Simulation summary

* monoclinic BaSr4Ir (C2/m, #12): DFT-r2SCAN ΔE_hull 82 meV atom⁻¹, cohesive energy per atom 2.82 eV per atom, DOS at the Fermi level 0.62 per eV per atom, Sommerfeld constant without mass enhancement 8.82 mJ/(mol K²), density 3.91 g/cm³, DFT+SOC formation energy -0.082 eV per atom
* NiTi2O2(PO4)2 (P21/c): r2SCAN+U isochoric molar heat capacity at 50 K 24 J/(mol K), isochoric molar heat capacity at 100 K 88 J/(mol K), isochoric molar heat capacity at 200 K 188 J/(mol K), isochoric molar heat capacity at 298 K 248 J/(mol K), isochoric molar heat capacity at 600 K 326 J/(mol K), isochoric molar heat capacity at 1000 K 354 J/(mol K)
* tetragonal BaSr3Mg4 (P4/mmm, #123): DFT-r2SCAN ΔE_hull 41 meV atom⁻¹, cohesive energy per atom 1.83 eV per atom, DOS at the Fermi level 0.85 per eV per atom, Sommerfeld constant without mass enhancement 16.00 mJ/(mol K²), density 2.71 g/cm³
* Ta2RuRh (C2/m): DFT-r2SCAN ΔE_hull 78 meV atom⁻¹, cohesive energy per atom 7.31 eV per atom, DOS at the Fermi level 0.55 per eV per atom, Sommerfeld constant without mass enhancement 5.16 mJ/(mol K²), density 14.84 g/cm³, DFT+SOC formation energy -0.407 eV per atom
* tetragonal Co3NiGa4 (P4/mmm, #123): DFT-r2SCAN ΔE_hull 19 meV atom⁻¹, cohesive energy per atom 4.01 eV per atom, DOS at the Fermi level 0.36 per eV per atom, Sommerfeld constant without mass enhancement 6.72 mJ/(mol K²), density 9.08 g/cm³
* FeRh2S4 (P-1), +2% uniaxial strain along [001], other dimensions held: PBEsol+DMFT Sommerfeld coefficient 22.246 mJ/(mol K²)
* triclinic CdAlCl4 (P-1, #2): r2SCAN+rVV10 phonon contribution to the entropy (T = 50 K) 43.2 J/(mol K), phonon contribution to the entropy (T = 100 K) 96.0 J/(mol K), phonon contribution to the entropy (T = 200 K) 172.2 J/(mol K), phonon contribution to the entropy (T = 298 K) 223.8 J/(mol K), phonon contribution to the entropy (T = 600 K) 322.8 J/(mol K), phonon contribution to the entropy (T = 1000 K) 397.8 J/(mol K)
* orthorhombic ScPdGa2 (Pnma, #62): DFT-r2SCAN ΔE_hull 9 meV atom⁻¹, cohesive energy per atom 4.24 eV per atom, DOS at the Fermi level 0.36 per eV per atom, Sommerfeld constant without mass enhancement 3.36 mJ/(mol K²), density 7.22 g/cm³
* orthorhombic NbSi (Pnma, #62): DFT-r2SCAN ΔE_hull 60 meV atom⁻¹, cohesive energy per atom 6.14 eV per atom, DOS at the Fermi level 0.54 per eV per atom, Sommerfeld constant without mass enhancement 2.54 mJ/(mol K²), density 6.54 g/cm³
* tetragonal Mg2ZnN2 (I4/mmm, #139): DFT-r2SCAN phonon contribution to the entropy (T = 50 K) 4.0 J/(mol K), phonon contribution to the entropy (T = 100 K) 19.5 J/(mol K), phonon contribution to the entropy (T = 200 K) 58.5 J/(mol K), phonon contribution to the entropy (T = 298 K) 93.5 J/(mol K), phonon contribution to the entropy (T = 600 K) 169.0 J/(mol K), phonon contribution to the entropy (T = 1000 K) 229.5 J/(mol K)
* rhombohedral Ba3Sr4O7 (R-3m, #166), element: Ba: harmonic phonons in HSE06 (as a correction to r2SCAN's) upper edge divided by lower edge of the lowest-frequency gap in the HSE06 phonon spectrum (set to 1 without a gap) 1, HSE06 zero-point energy 35.8 meV atom⁻¹, phonon entropy at 298 K calculated with the HSE06 hybrid functional 438 J/(mol K), C_V (298 K, harmonic, HSE06) 321 J/(mol K), average vibrational frequency of Ba (HSE06) 100 cm^-1, average Ba force constant calculated with the HSE06 hybrid functional 97.8 N/m
* Rb4NaHg3F12 (Im-3m): DFT-r2SCAN ΔE_hull 1 meV atom⁻¹, cohesive energy per atom 3.07 eV per atom, DOS at the Fermi level 0.26 per eV per atom, Sommerfeld constant without mass enhancement 12.2 mJ/(mol K²), density 5.54 g/cm³, DFT+SOC formation energy -2.264 eV per atom
* rhombohedral Ca4GeSi (R-3m, #166): DFT-r2SCAN isochoric molar heat capacity at 50 K 40.8 J/(mol K), isochoric molar heat capacity at 100 K 97.2 J/(mol K), isochoric molar heat capacity at 200 K 132.6 J/(mol K), isochoric molar heat capacity at 298 K 141.6 J/(mol K), isochoric molar heat capacity at 600 K 147.6 J/(mol K), isochoric molar heat capacity at 1000 K 148.8 J/(mol K)
* tetragonal Mn2Pd8As (P4/mmm, #123): DFT-r2SCAN ΔE_hull 3 meV atom⁻¹, cohesive energy per atom 4.24 eV per atom, DOS at the Fermi level 0.31 per eV per atom, Sommerfeld constant without mass enhancement 8.1 mJ/(mol K²), density 10.22 g/cm³
* tetragonal Zr2Co (I4/mcm, #140): DFT-r2SCAN ΔE_hull 46 meV atom⁻¹, cohesive energy per atom 5.54 eV per atom, DOS at the Fermi level 0.85 per eV per atom, Sommerfeld constant without mass enhancement 5.97 mJ/(mol K²), density 7.18 g/cm³; vs measured: Sommerfeld coefficient = 27.99 mJ/(mol K²) (at a low temperature, by calorimetry)
* tetragonal NbOCl3 (P-42_1m, #113): r2SCAN+rVV10 isochoric molar heat capacity at 50 K 34.5 J/(mol K), isochoric molar heat capacity at 100 K 65.5 J/(mol K), isochoric molar heat capacity at 200 K 96.5 J/(mol K), isochoric molar heat capacity at 298 K 108.5 J/(mol K), isochoric molar heat capacity at 600 K 119.5 J/(mol K), isochoric molar heat capacity at 1000 K 122.5 J/(mol K); vs measured: NbOCl3 (P42/mnm): heat capacity = 120 J/(mol K) (298 K)
* YNiZnSi2 (I-4m2), (100) surface, 3.9 Å film: PBEsol+DMFT Sommerfeld coefficient 3.310 mJ/(mol K²)
* TiMoFe (Imma), on the lattice of ScMoFe: PBEsol+DMFT Sommerfeld coefficient 10.719 mJ/(mol K²)
* rhombohedral Ba2RhCu2 (R-3m, #166): r2SCAN+rVV10 ΔE_hull 64 meV atom⁻¹, cohesive energy per atom 3.78 eV per atom, DOS at the Fermi level 0.72 per eV per atom, Sommerfeld constant without mass enhancement 8.45 mJ/(mol K²), density 5.59 g/cm³
* cubic HgNi (Pm-3m, #221), (001) biaxial strain, ε = -2.25%: PBEsol+DMFT Sommerfeld coefficient 4.322 mJ/(mol K²)
* rhombohedral Sc4Ni2Ru (R-3m, #166): DFT-r2SCAN ΔE_hull 46 meV atom⁻¹, cohesive energy per atom 4.97 eV per atom, DOS at the Fermi level 0.53 per eV per atom, Sommerfeld constant without mass enhancement 8.75 mJ/(mol K²), density 5.33 g/cm³
* triclinic CuMoSe4 (P-1, #2): PBEsol+DMFT Sommerfeld coefficient 7.692 mJ/(mol K²)
* tetragonal VPd2Ge (I4/mmm, #139): PBEsol+DMFT (remark: not the ground state) Sommerfeld coefficient 36.656 mJ/(mol K²)
* monoclinic MoAs2 (C2/m, #12), at a pressure of 10 GPa: DFT-PBEsol frequency of the lowest Γ-point optical mode (negative values denote imaginary frequencies) 149.5 cm^-1, directionally averaged linear coefficient of thermal expansion (CTE) at 300 K 5.794 ×10⁻⁶ K⁻¹, Grüneisen constant γ at 300 K 1.429, heat capacity at constant pressure (300 K) 69.51 J/(mol K), standard entropy at 298.15 K 81.69 J/(mol K)